compound  space group  system  measured  functional  remark  result
Cu1 S4 Sc1 Sn1  Imma  -  -  r2SCAN meta-GGA  -  vibrational entropy (50 K) 18.9 J/(mol K); vibrational entropy (100 K) 63.0 J/(mol K); vibrational entropy (200 K) 145.6 J/(mol K); vibrational entropy (298 K) 205.8 J/(mol K); vibrational entropy (600 K) 322.0 J/(mol K); vibrational entropy (1000 K) 409.5 J/(mol K)
Al2 As3 Ga2 P1  Cmm2  -  -  r2SCAN meta-GGA  -  lowest optical phonon at the zone centre (negative if imaginary) 81.74 cm⁻¹; mean linear thermal expansion coefficient at 300 K 4.654 10⁻⁶/K; mean Grüneisen parameter at 300 K 0.658; heat capacity at constant pressure at 300 K 178.08 J/(mol K); entropy at 298.15 K 222.56 J/(mol K)
PdZn2Al6  Immm  -  -  r2SCAN meta-GGA  -  energy above hull 0.0 meV/atom; cohesive energy 3.41 eV/atom; states at Fermi level 0.26 per eV per atom; unenhanced Sommerfeld coefficient 5.40 mJ/(mol K²); density 4.30 g/cm³
CrB-type YSi  -  -  -  a learned potential, quasi-harmonic to first order, at constant pressure, without any electrons' part, on a structure that the potential relaxed and DFT didn't  -  heat capacity at constant pressure at 300 K by a learned potential 46.0 J/(mol K)
Dy2 O4 Sr1  Pnma  -  -  r2SCAN meta-GGA  -  isochoric heat capacity (50 K) 30.1 J/(mol K); isochoric heat capacity (100 K) 72.1 J/(mol K); isochoric heat capacity (200 K) 123.9 J/(mol K); isochoric heat capacity (298 K) 147.0 J/(mol K); isochoric heat capacity (600 K) 166.6 J/(mol K); isochoric heat capacity (1000 K) 171.5 J/(mol K)
IrCo2Cu2Al  Imm2  at 6 GPa  -  PBEsol+DMFT  -  electronic heat capacity coefficient γ 53.298 mJ/(mol K²)
Se1 Ta2 Te2  C2/m  -  -  r2SCAN+rVV10  -  energy above hull 0.0 meV/atom; cohesive energy 5.46 eV/atom; states at Fermi level 0.29 per eV per atom; unenhanced Sommerfeld coefficient 3.40 mJ/(mol K²); density 9.28 g/cm³; formation energy with spin-orbit coupling -0.580 eV/atom
Ca2 Co1 Si2  C2/m  -  -  r2SCAN meta-GGA  -  energy above hull 106 meV/atom; cohesive energy 4.10 eV/atom; states at Fermi level 0.44 per eV per atom; unenhanced Sommerfeld coefficient 5.20 mJ/(mol K²); density 3.26 g/cm³
MgCoIrSn  F-43m  on the lattice of MgRuIrSn  -  PBEsol+DMFT  -  electronic heat capacity coefficient γ 13.824 mJ/(mol K²)
Sc4Pt3Cu  Pm  -  -  r2SCAN meta-GGA  -  energy above hull 19 meV/atom; cohesive energy 5.70 eV/atom; states at Fermi level 0.59 per eV per atom; unenhanced Sommerfeld coefficient 11.12 mJ/(mol K²); density 9.36 g/cm³; formation energy with spin-orbit coupling -1.056 eV/atom
Pd3 S1  Cmcm  -  -  r2SCAN meta-GGA  -  specific heat at 300 K 0.273 J/(g K); electrons part of heat capacity 1.2 J/(mol K)
Ge2 La1 Pd2  P4/nmm  -  Ge2 La1 Pd2 (I4/mmm): Sommerfeld coefficient = 8.25 mJ/(mol K²) (below 5 K, by relaxation calorimetry, on a polycrystal)  r2SCAN meta-GGA  -  energy above hull 0.0 meV/atom; cohesive energy 4.86 eV/atom; states at Fermi level 0.54 per eV per atom; unenhanced Sommerfeld coefficient 6.40 mJ/(mol K²); density 8.47 g/cm³
TiRhAs  P-62m  (10-10) surface, 5.6 Å film  -  PBEsol+DMFT  -  electronic heat capacity coefficient γ 12.318 mJ/(mol K²)
Bi1 Ga4 Mg5  P4/mmm  -  -  r2SCAN meta-GGA  -  energy above hull 114 meV/atom; cohesive energy 2.31 eV/atom; states at Fermi level 0.37 per eV per atom; unenhanced Sommerfeld coefficient 8.6 mJ/(mol K²); density 4.97 g/cm³; formation energy with spin-orbit coupling -0.088 eV/atom
Ta4NbMo  Amm2  -  -  PBEsol+DMFT  -  electronic heat capacity coefficient γ 16.782 mJ/(mol K²)
Ni2 Rh1 Se4  P1̄  -  -  r2SCAN meta-GGA  -  energy above hull 28 meV/atom; cohesive energy 3.95 eV/atom; states at Fermi level 0.47 per eV per atom; unenhanced Sommerfeld coefficient 7.77 mJ/(mol K²); density 7.22 g/cm³
Pd2 Tl1  Pnma  -  -  r2SCAN, quasi-harmonic to first order, at constant pressure, with the electrons' part, if any  -  heat capacity at constant pressure at 300 K by r2SCAN 77.1 J/(mol K)
BaSrMgZn  F-43m  -  -  r2SCAN meta-GGA  -  energy above hull 87 meV/atom; cohesive energy 1.81 eV/atom; states at Fermi level 0.80 per eV per atom; unenhanced Sommerfeld coefficient 7.56 mJ/(mol K²); density 3.68 g/cm³
Ga6 Ti3 V2  Pmmn  -  -  r2SCAN meta-GGA  -  energy above hull 3 meV/atom; cohesive energy 4.11 eV/atom; states at Fermi level 0.61 per eV per atom; unenhanced Sommerfeld coefficient 15.8 mJ/(mol K²); density 6.48 g/cm³
Au1 Pt3 Ru2 V2  Fmmm  -  -  PBEsol+DMFT  -  electronic heat capacity coefficient γ 28.672 mJ/(mol K²)
Al2 Cu4 Sc1 Zr1  P4/mmm  -  -  r2SCAN meta-GGA  -  energy above hull 0.0 meV/atom; cohesive energy 4.49 eV/atom; states at Fermi level 0.23 per eV per atom; unenhanced Sommerfeld coefficient 4.24 mJ/(mol K²); density 6.26 g/cm³
Br5 Cs2 I1 Mo1  I4mm  -0.75% (001) biaxial strain  -  PBEsol+DMFT  -  electronic heat capacity coefficient γ 103.86 mJ/(mol K²)
amorphous Nb₁₂.₂Si₁₁.₆Ge₇.₅O₆₈.₇  -  -  -  r2SCAN+rVV10  a learned potential made the glass; the cells have voids  vibrational entropy at 300 K 2.14 k_B per atom; zero-point energy 85.2 meV/atom
Fe2 Zr13  P1̄  -  -  r2SCAN meta-GGA  -  energy above hull 76 meV/atom; cohesive energy 5.52 eV/atom; states at Fermi level 1.07 per eV per atom; unenhanced Sommerfeld coefficient 37.8 mJ/(mol K²); density 6.67 g/cm³